Simulation summary

| formula | space group | case | measured | method | mean atomic volume [Å^3/atom] |
|---|---|---|---|---|---|
| Pt3As2 | C2/c | - | - | DFT (r2SCAN) | 17.1 |
| ordered InAs0.25Sb0.75 | Amm2 | - | - | DFT (r2SCAN) | 33.5 |
| CaMnO2 | P4/mmm | - | - | r2SCAN+U | 12.3 |
| Ba3O | Cmme | - | - | DFT (r2SCAN) | 55.5 |
| RbZnAuSe2 | Cmme | - | - | r2SCAN+rVV10 | 26.9 |
| Ga2NP | P3m1 | - | - | SOGGA11 | 15.6 |
| NiAs-type AlAs | - | -2% [0001] uniaxial strain | unstrained AlAs (F-43m): volume = 22.67 Å³/atom (diffraction) | DFT (PBEsol) | 17.9 |
| Ca2IrPd3Si4 | P-4m2 | - | - | DFT (r2SCAN) | 17.1 |
| Ba2MgMoO6 | Fm-3m | - | - | DFT (r2SCAN) | 13.3 |
| MoAs | P-6m2 | - | - | vdW-DF-cx | 16.3 |
| PbF | R-3m | - | - | r2SCAN+rVV10 | 19.5 |
| LaCoIrAsP | C222 | - | - | hybrid DFT (HSE06) | 17.5 |
| Y3ZrRh4 | P4/mmm | -1% biaxial strain in the (001) plane | - | DFT (r2SCAN) | 19.2 |
| Na3Ag(NO3)4 | R32 | - | - | DFT (r2SCAN) | 12.7 |
| Nb3CuAu2Zn6 | Cmmm | -3.6% [010] uniaxial strain | - | vdW-DF2 | 17.2 |
| NaAg4Ga2 | I4/mmm | - | - | DFT (r2SCAN) | 18.2 |
| Ca2MgPd4P3 | P-4m2 | - | - | DFT (r2SCAN) | 17.6 |
| Zn5Ga | Cmmm | - | - | DFT (r2SCAN) | 14.8 |
| α-SnSe | Pnma | - | SnSe (Fm-3m): volume = 27.27 Å³/atom (diffraction) | DFT (PBE) | 28.3 |
| ordered Sc0.75Ga0.25N | Cmmm | - | - | DFT (r2SCAN) | 11.0 |
| Ta2NbW5 | Fmmm | - | - | PET-OMAD-S (machine-learned potential) | 16.3 |
| C12H9Cl3INO | P-1 | - | - | r2SCAN+rVV10 | 12.9 |
| RhCuIn3 | I4mm | - | - | DFT (PBEsol) | 18.0 |
| RbAuTe | P63/mmc | - | volume = 32.81 Å³/atom (diffraction) | r2SCAN+rVV10 | 32.8 |